Simulation summary

Compound	Space group	System	Theory	Remark	Result	experiment
HfSbTe	Immm	-	r²SCAN+rVV10	-	colour parameter L* 73; colour parameter a* 1; colour coordinate b* 4; chroma C* 4	-
Co4SnU	F-43m, cubic	-	HSE06	-	formation energy from the elements 0.34 eV/atom	-
RhTi3Zr2	R-3m, rhombohedral	-	r²SCAN	-	imaginary dielectric function ε2 (interband only) at 0.5 eV 82; imaginary dielectric function ε2 (interband only) at 0.75 eV 62; imaginary dielectric function ε2 (interband only) at 1 eV 41; imaginary dielectric function ε2 (interband only) at 1.25 eV 34; imaginary dielectric function ε2 (interband only) at 1.5 eV 33; imaginary dielectric function ε2 (interband only) at 2 eV 27	-
Au2BaZn4	Pnma, orthorhombic	-	r²SCAN	-	density of states at the Fermi level with spin-orbit coupling 0.38 per eV per atom	-
rhombohedral F3Fe	-	(01-12)-oriented surface, a half-occupied layer of F termination above F and Fe	r²SCAN+U	-	occupied surface-state energy relative to the VBM 1.12 eV; unoccupied surface-state depth (Ec − Ess) 0.12 eV; mean tensile surface stress (τ11 + τ22)/2 0.2 N/m	-
Mg6PdSn	P4/mmm, tetragonal	-	r²SCAN	-	density of states at the Fermi level with spin-orbit coupling 0.32 per eV per atom	-
KBaEuWO6	F-43m	-	r²SCAN shifted to the HSE06 gap	-	threshold energy for direct absorption of 10 per micrometer 3.65 eV; direct absorption coefficient at 589 nm 0.00 per μm; ideal solar conversion efficiency of a 0.5 micron thick PV cell without phonon-assisted absorption 1.0 %	-
Cu2Sn2Y	C2/m, monoclinic	-	r²SCAN	-	n(Sn 5p) per atom summed over filled states 3.1; centroid of the occupied Sn 5p PDOS (EF = 0) -3.21 eV	-
IrLi3Mg2O6	C2/m, monoclinic	-	r²SCAN	-	theoretical band gap 0.26 eV	-
ordered Mg0.5Zn0.5O	R3m, rhombohedral	at 4 GPa	vdW-DF	-	theoretical min. direct gap 2.004 eV	Mg0.5Zn0.5O (alloy, P63mc): band gap = 4.5 eV (film)
C14H18O12S2Zn	P-1	-	r²SCAN and r²SCAN+rVV10	-	ε∞ 2.93; lattice contribution to the permittivity ε_latt 1.50; refractive index 1.71; linear birefringence 0.333; reflectance R (hν < Eg) 0.069; electronic polarizability αe 40.0 Å³ per formula unit	-
GaGe4V20S40	I-4	-	r²SCAN	-	bulk modulus B 66 GPa	-
Y2Cu2O5	Pnma	at 300 K	r²SCAN	-	phonon thermal conductivity (κph) 6.7 W/mK; isotope-pure lattice thermal conductivity (LTC) 6.7 W/mK; lattice thermal conductivity at a crystallite size of 100 nm 3.7 W/mK; lattice contribution to the thermal diffusivity 2.7 mm²/s; CV per unit volume 2.44 MJ/(m³ K); heat-capacity-weighted phonon–phonon linewidth in per cent of frequency 2.5	-
CoP2RuSc	I-4m2, tetragonal	-	PET-OMat-S (machine-learned potential)	-	softest optical mode frequency at q = 0 (negative if unstable) 123.7 cm-1	-
Ba2FO3Sc	P4/nmm, tetragonal	constrained to the Ba2YO3F lattice	r²SCAN	-	softest optical mode frequency at q = 0 (negative if unstable) 40.18 cm-1; ε∞ (isotropic average) 3.496; directionally averaged long-wavelength refractive index 1.870; double refraction (ne − no) -0.057	-
Se4Tl3V	I-43m, cubic	Tl vacancy defect (Va_Tl)	r²SCAN+rVV10 with HSE06 band edges	further charges may be stable	ZPL (e⁻ capture at q = 0) 2.04 eV	-